Computed values

Compound & Space group & Case & Functional & Remark & Net magnetic moment [μB per atom] & measured \\
\hline
Mn2BeSi3 & Amm2 & - & r2SCAN & - & 0.00 & - \\
CoNiCu3 & Imm2 & at 10 GPa & PBEsol & - & 0.36 & - \\
La2GaSi & P21/m & - & r2SCAN & - & 0.00 & - \\
MnAuInTe3 & Pnma & - & r²SCAN+rVV10 & - & 0.69 & - \\
Ti6Ga2N & I4/mmm & - & r2SCAN & - & 0.00 & - \\
La5FeZn2 & Pbam & - & r2SCAN & - & 0.00 & - \\
ScTaN2 & P63/mmc & - & r2SCAN & - & 0.00 & - \\
Sc3Zn3Ga & Imm2 & - & r2SCAN & - & 0.00 & - \\
CrBe2 & P63/mmc & - & r2SCAN & - & 0.00 & - \\
AcSi3 & R-3m & - & r2SCAN & - & 0.00 & - \\
PuOBr & P4/nmm & (100) facet, 8.1 Å film & PBEsol+U & - & 1.67 & - \\
La3Os2O10 & C2/m & - & r2SCAN & - & 0.00 & - \\
NaTcO(AsO4) & C2/c & - & r2SCAN & - & 0.38 & - \\
BaSr19 & P4/mmm & - & r2SCAN & - & 0.19 & - \\
MnIn2Cl4 & Pbam & - & r²SCAN+U+rVV10 & - & 0.00 & - \\
L10 NiFe & P4/mmm & +3.38% shear strain between [001] and [100] & PBEsol+SOC & - & 1.57 & unstrained NiFe (alloy, Fm-3m): saturation moment per atom = 1.64 μB (magnetic induction) \\
NbSe & C2/m & - & r²SCAN+rVV10 & - & 0.00 & - \\
MoFeIr2 & Pmmm & - & LDA & not the ground state & 0.57 & - \\
SrPtSn & Pnma & - & r²SCAN+rVV10 & - & 0.00 & - \\
Ti3CrIr2 & P4/mmm & - & r2SCAN & - & 0.06 & - \\
BaMg2F7 & Cmmm & - & r2SCAN & - & 0.00 & - \\
MnIr & Cmmm & - & PBEsol & not the ground state & 0.67 & - \\
Fe6Ge2C & P4/mmm & - & r2SCAN & - & 0.65 & - \\
MgNi4O8 & R-3m & - & r²SCAN+U & - & 0.00 & - \\